crystal & space group & case & experiment & functional & remark & result \\
\hline
TaV2Mo8 & C2/m, monoclinic & - & - & r2SCAN meta-GGA & - & bare intraband plasma frequency ħω_p 6.57 eV; minimum unscreened plasma energy over polarizations 6.16 eV; first (lowest) plasmon energy 11.10 eV; −ε′/ε″ (633 nm) 0.06; opaque-surface solar absorptance α_sol 34 %; luminous transmittance of a 10 nm thick film 15 % \\
Rb2SrCaAsP & Pm, monoclinic & 2 + 2 superlattice & - & PET-OMat-S (machine-learned potential) & - & incompressibility 20 GPa \\
Nb4W2CoNi & R-3m & - & - & DFT (PBEsol) & - & atomic volume 15.4 Å³/atom \\
Tl2InGaTe4 & I-42m, tetragonal & - & Tl2InGaTe4 (alloy, I4/mcm): band gap = 0.88 eV (photocurrent spectrum), band gap = 0.85 eV (thermal gap from resistivity and Hall carrier density) & HSE06 hybrid DFT & - & calculated smallest valence-to-conduction band separation at the same k-point 1.01 eV; calculated electronic band gap Eg with SOC included 0.79 eV; calculated smallest same-k valence-to-conduction gap with SOC 0.79 eV \\
Mo2Ni & I4/mmm, tetragonal & - & - & r2SCAN meta-GGA & - & Ni NQCC (absolute value) 6.29 MHz; maximum nickel nuclear quadrupole resonance (NQR) frequency 3.15 MHz \\
NaBeP & P-6m2, hexagonal & - & - & r2SCAN meta-GGA & - & formation enthalpy -0.57 eV per atom \\
CaTiF6 & Fm-3m, cubic & - & - & vdW-DF-cx & - & calculated band gap 4.83 eV \\
ZnSiAsP & I2_12_12_1, orthorhombic & holes in the valence band & - & HSE06+SOC & - & maximum PF/τ at 300 K 12 ×10¹⁰ W/(m K² s); maximum PF/τ at 600 K 41 ×10¹⁰ W/(m K² s); maximum PF/τ at 900 K 77 ×10¹⁰ W/(m K² s) \\
TbAgTe2(100) slab & P-42_1m, tetragonal & 3.5 Å film & - & r2SCAN meta-GGA & not the ground state & surface electron affinity χ 5.04 eV \\
Sr2LaIn2Sb4 & C2/m, monoclinic & - & - & r2SCAN+rVV10 & - & 44 component of the elastic stiffness tensor in Voigt notation 7.8 GPa; 55 component of the elastic stiffness tensor in Voigt notation 14.8 GPa; 66 component of the elastic stiffness tensor in Voigt notation 14.5 GPa; 15 component of the elastic stiffness tensor in Voigt notation 4.2 GPa; 25 component of the elastic stiffness tensor in Voigt notation 1.6 GPa; 35 component of the elastic stiffness tensor in Voigt notation 0.0 GPa \\
InGa3N4 & P-43m & at 600 K & - & r2SCAN meta-GGA & - & lattice thermal conductivity 40 W/(m·K); κ_lat without phonon-isotope scattering 43 W/(m·K); κL at 100 nm grain size 20 W/(m·K); lattice thermal diffusivity 13 mm²/s; CV/V 3.06 MJ/(m³ K); heat-capacity-weighted anharmonic phonon linewidth as a percentage of frequency 0.59 \\
BaAl2(110) slab & Fd-3m, cubic & terminated by a half-occupied layer of Al over BaAl & - & r2SCAN meta-GGA & - & isotropic surface stress f (tensile positive) -0.4 N/m \\
ZrAuIn & F-43m, cubic & indium-site tin & - & r2SCAN with HSE06 band edges & Its formation energy is below zero at every Fermi level, so either the crystal takes up this defect in bulk, or a competing phase that would limit it isn't listed & transition level ε(+1/0) measured from the VBM 0.67 eV; transition level ε(+1/0) measured down from the CBM 0.01 eV \\
C3H7FeN2O2S & P-1, triclinic & - & - & r2SCAN+rVV10 & - & incompressibility 11 GPa \\
Th2Ni17-type Y2Ni17 & - & - & - & r2SCAN meta-GGA & - & number of electrons in occupied 4d states per Y atom 2.3; EF-referenced center of mass of the occupied Y 4d partial DOS -2.91 eV; number of electrons in occupied 3d states per Ni atom 8.8; EF-referenced center of mass of the occupied Ni 3d partial DOS -2.19 eV \\
Nb4AuC2Se & P-6m2, hexagonal & - & - & r2SCAN meta-GGA & - & atomic volume 14.9 Å³/atom \\
V2Se3 & P-1 & - & - & r2SCAN meta-GGA & metallic, and in good metals electrons carry most of the heat & Pugh's ductility index (B/G) 1.58; longitudinal sound velocity 4.73 km/s; shear sound velocity 2.77 km/s; mean sound velocity vm 3.07 km/s; Debye temperature (ΘD) 335 K; minimum lattice thermal conductivity 0.77 W/(m·K) \\
Ni2Ge & P6_3/mmc, hexagonal & - & - & r2SCAN meta-GGA & - & volumetric mass density 9.14 g cm⁻³; energy above the convex hull of competing phases 34 meV/atom; cohesive energy (E_coh) 4.61 eV per atom; N(EF) 0.60 per eV per atom \\
BeS & P-3m1, trigonal & - & - & HSE06+D3 & - & CBM effective mass 0.53 m_0 \\
LaPdGa3Ge & I4mm, tetragonal & - & - & r2SCAN meta-GGA & - & average Bader volume per La atom 22.2 Å³; average Bader volume per Pd atom 20.9 Å³; average Bader volume per Ga atom 18.2 Å³; average Bader volume per Ge atom 23.4 Å³ \\
La3Mg2Au3Sn & Amm2, orthorhombic & - & - & r2SCAN meta-GGA & - & width of the photon-energy range with hyperbolic dispersion 0.00 eV; mean interband ε″ (800–2500 nm) 36 \\
RbMnF4·H2O & C2/c & - & - & r2SCAN+U & - & isochoric specific heat capacity (298 K) 0.696 kJ/(kg K) \\
SrBi2Mo4O16 & C2/c & - & - & r2SCAN shifted to the HSE06 gap & - & zero-frequency electronic refractive index 2.23; high-frequency dielectric constant 4.99; n at 589 nm 2.32; long-wavelength birefringence 0.038; optical anisotropy Δn (589 nm) 0.050; Abbe number Vd 20 \\
SrCoGe2 & R-3m & - & - & r2SCAN meta-GGA & - & resistivity–mean free path product along the worst axis 26.7 ×10⁻¹⁶ Ω m²; degree of transport spin polarisation 17 % \\
Ca3Mg3In2Ga(11-21) slab & P-62m, hexagonal & terminated by a half-occupied layer of Mg over a half-occupied layer of Ga and Ca & - & r2SCAN meta-GGA & - & electron work function 3.46 eV \\
BaPdP2O7 & Pnma, orthorhombic & - & - & r2SCAN meta-GGA & - & CBM effective mass 8.90 m_0 \\
PdSn & P63/mmc & - & - & DFT-LDA & - & minimum optical phonon frequency ω_min at the Γ point (imaginary modes negative) 113.0 cm-1 \\
Pb4Zr2Sb2O13 & Imm2, orthorhombic & - & - & r2SCAN meta-GGA & - & electric field gradient (EFG) Vzz at zirconium nuclei -5.15 ×10²¹ V/m²; EFG asymmetry parameter η at the Zr site 0.84; Zr NQCC (absolute value) 21.9 MHz; maximum zirconium nuclear quadrupole resonance (NQR) frequency 5.95 MHz; electric field gradient (EFG) Vzz at antimony nuclei 7.84 ×10²¹ V/m²; EFG asymmetry parameter η at the Sb site 0.16 \\
Pr5Ga3 & P4/ncc, tetragonal & - & - & r2SCAN meta-GGA & - & volumetric mass density 6.54 g cm⁻³ \\
Ta2VO6 & P42/mnm & +3% biaxial strain in the (001) plane & - & HSE06 hybrid DFT & not the ground state & absorption edge at α = 10 μm⁻¹ 1.874 eV; R at 589 nm 23.75 %; n at 589 nm 2.718; extinction coefficient k at 589 nm 0.659; n at 193 nm 2.373; extinction coefficient k at 193 nm 1.199 \\
SrMnF4 & Cmc21 & - & - & r2SCAN+U shifted to the HSE06 gap & - & refractive index at 589 nm for light polarized along a 1.50; refractive index at 589 nm for light polarized along b 1.48; refractive index nc at 589 nm 1.49 \\
LiNb3O8 & P2_1/c, monoclinic & antisite lithium on the niobium sublattice & - & the study of a defect in DD-RSH-CAM (with r2SCAN's lattice and size correction) & - & EC − ED (DD-RSH-CAM) 3.16 eV; distance of the deepest charge transition level from the closer band edge, calculated with DD-RSH-CAM 2.84 eV \\